Computed values

Measurements on Sr2MnWO6 (cubic, (NH4)3FeF6 type, Fm-3m) find a density of 6.59 g/cm³ (calculated from lattice constant). With r2SCAN+U, we obtain for Sr2MnWO6 [R-3] a density of 6.86 g/cm³.
With r²SCAN, we obtain for a neutral Ge-site vacancy (V_Ge) (site 3 of 3) in triclinic Ca1 Ge2 O5 [P-1] (calculated in a cell of 32 atoms) a net spin moment of the cell of 4 μB and a largest spin moment on one atom of 0.835 μB.
As measured, AlN (P63mc) has a band gap of 6.2 eV (wurtzite, 298 K). Calculations on w-AlN with GGA-PBE yield a calculated smallest direct gap of 4.056 eV.
Calculations on tetragonal Bi1 Cu2 F8 Li1 [I422] with r²SCAN yield an energy of formation of -2.3 eV/atom.
Calculations on Ba2IrTaO6 [Fm-3m] with r2SCAN+rVV10 yield a net moment of 0.0 μB/atom.
Calculations on monoclinic H11 Na2 Ta4 W5 [P2/m] with r²SCAN yield an energy of formation of -0.2 eV/atom.
With r²SCAN, we obtain for hexagonal Al6 La1 Sr1 [P-6m2] a volume of 23 Å³/atom.
With GGA-PBEsol, we obtain for a (110)-oriented surface of tetragonal Ni1 Pt1 Ru2 [P4mm] (slab thickness = 5.7 Å) a work function of 5.1 eV.
When Ta0.5V0.5 (alloy, Im-3m) is measured, the Debye temperature is 273 K (calorimetric, low-temperature specific heat). With GGA-PBEsol, we obtain for cubic Ta1 V1 [Pm-3m] a longitudinal speed of sound in a polycrystal of 4.634 km/s, a transverse speed of sound in a polycrystal of 2.017 km/s and an elastic Debye temperature of 272.8 K.
Calculations on SrAlSbTe4 [C2/m] with r²SCAN yield a net moment of 0.0 μB/atom.
With r²SCAN, we obtain for Ca2Pd2Zn [Immm] a resistivity at 300 K of a square wire 8 nm wide in r2SCAN of 14.0 μΩ cm.
Calculations on huntite-type YGa3(BO3)4 [R32] with HSE yield a calculated band gap of 6.7 eV.
With r2SCAN+rVV10, we obtain for tetragonal Cu1 O5 Y2 [I4/m] (spin-paired calculation) a density of 4.98 g/cm³ and a cohesive energy of 5.89 eV/atom.
Calculations on tetragonal Na6 O5 Sn1 [I4mm] with HSE yield a net moment of 0.0 μB/atom.
Calculations on monoclinic Li1 Na2 Ni3 O8 [Pm] with r2SCAN+U (remark: the magnetic order is undecided) yield a net moment of 0.1 μB/atom.
Calculations on rhombohedral Al7 La3 Pd2 [R-3m] with anisotropic Eliashberg theory in PBEsol yield a superconducting temperature by anisotropic Eliashberg theory of 0.8 K.